| compound | symmetry | system | method | result | experiment |
|---|---|---|---|---|---|
| Cu2GeTe3 | Imm2 | - | r²SCAN+rVV10 | G 25.3 GPa; Young's modulus (Y) 66.4 GPa; Poisson ratio 0.31; mass density 6.11 g/cm³; modulus of hydrostatic compression 58.5 GPa; universal anisotropic index 0.83 | Cu2GeTe3 (phase not stated): density = 5.92 g/cm³ |
| 1T-SnSe2 | P-3m1 | temperature: 300 | r²SCAN+rVV10 | c-axis κ_lat at 300 K from first-principles Boltzmann transport (r²SCAN) 1.52 W/m-K | thermal conductivity = 0.9 W/(m K) (single crystal, along c, 300 K, laser flash) |
| Na2Cr2O7 | P-1 | - | DFT (r2SCAN) | elastic tensor component C11 51.3 GPa; elastic tensor component C12 14.1 GPa; elastic tensor component C13 13.5 GPa; elastic tensor component C22 55.7 GPa; elastic tensor component C23 13.4 GPa; elastic tensor component C33 40.4 GPa | - |
| Fm-3m CoO(100) on I41/amd HfSiO4(110) | - | - | r²SCAN+rVV10 | interfacial work of separation 1.10 J/m²; shortest distance across the interface 2.04 Å; interface dipole -1.02 eV | - |